{"compound": "monoclinic magnesium niobate (MgNb₂O₆)", "space_group": "C2/m", "method": "PBEsol", "remark": "doubtful: the cells may differ in a second way, such as a distortion that only some of them made, so their differences needn't come from the stated change", "theoretical lowest direct band-gap energy E_dir [eV]": 3.944, "experiment": "MgNb2O6 (Pbcn): optical gap = 4.2 eV (single crystal, 15 K, optical absorption edge)"}
{"compound": "monoclinic Li₂Ba₂ZrS₅", "space_group": "C2/m", "system": "under biaxial strain of -0.5% in the (001) plane", "method": "r2SCAN", "theoretical lowest direct band-gap energy E_dir [eV]": 1.641}
{"compound": "In4Sb2Se9", "space_group": "Cm", "system": "on the lattice of Bi4Sb2Se9", "method": "HSE06+D3(BJ)", "theoretical lowest direct band-gap energy E_dir [eV]": 1.069}
{"compound": "trigonal In₃AlAs₂Sb₂", "space_group": "P3m1", "system": "(112̄0) slab, 8.8-Å-thick slab", "method": "HISS+SOC", "theoretical lowest direct band-gap energy E_dir [eV]": 1.739}
{"compound": "rhombohedral C₅P₄", "space_group": "R3c", "method": "r2SCAN", "theoretical lowest direct band-gap energy E_dir [eV]": 2.844}
{"compound": "alpha-PbO2-type titanium dioxide", "system": "(1 1 0) slab, 7.0-Å-thick slab", "method": "HSE06", "theoretical lowest direct band-gap energy E_dir [eV]": 4.668, "experiment": "bulk TiO2 (anatase, I41/amd): smallest direct gap = 3.5 eV"}
{"compound": "bismuthinite (bismuth sulfide)", "space_group": "Pnma", "system": "under biaxial strain of -1.5% in the (100) plane", "method": "LDA", "theoretical lowest direct band-gap energy E_dir [eV]": 1.263, "experiment": "Bi2S3 (Pnma): smallest direct gap = 1.7 eV (electrodeposited film)"}
{"compound": "Al3GaBP5", "space_group": "Cm", "method": "HSE06", "theoretical lowest direct band-gap energy E_dir [eV]": 1.810}
{"compound": "monoclinic Ag₂VPO₆", "space_group": "C2/m", "method": "PBEsol", "theoretical lowest direct band-gap energy E_dir [eV]": 1.509}
{"compound": "SnPt2S2Se4", "space_group": "C2", "method": "HSE06+D3(BJ)", "theoretical lowest direct band-gap energy E_dir [eV]": 0.894, "harmonic average of the effective mass of holes over crystal directions [mₑ]": 0.399}
{"compound": "tetragonal AuLiCuPSe₄", "space_group": "I4̄", "system": "+1.5% axial strain along [001] at fixed cross-section", "method": "SCAN0", "theoretical lowest direct band-gap energy E_dir [eV]": 2.382, "ΔE vs. the undeformed cell [meV/atom]": 0.646, "stress along the uniaxial loading direction (positive for tension) [GPa]": 0.861}
{"compound": "hexagonal lithium iodate (LiIO₃)", "space_group": "P6₃", "method": "WC", "theoretical lowest direct band-gap energy E_dir [eV]": 3.545}
{"compound": "monoclinic InGaAl₂Sb₂As₂", "space_group": "Cm", "system": "uniaxially strained by +3.6% along [010]", "method": "HSE06", "theoretical lowest direct band-gap energy E_dir [eV]": 0.954, "ΔE vs. the undeformed cell [meV/atom]": 9.277, "stress along the uniaxial loading direction (positive for tension) [GPa]": 2.981}
{"compound": "Sr2CAs2BrI", "space_group": "Cm", "method": "GLLB-SC", "theoretical lowest direct band-gap energy E_dir [eV]": 2.092}
{"compound": "tetragonal K₄Zn₄As₂BiSb", "space_group": "I4mm", "method": "HSE06", "theoretical lowest direct band-gap energy E_dir [eV]": 0.209}
{"compound": "CF4", "space_group": "C2/c", "system": "at 8 GPa", "method": "HISS", "theoretical lowest direct band-gap energy E_dir [eV]": 14.71}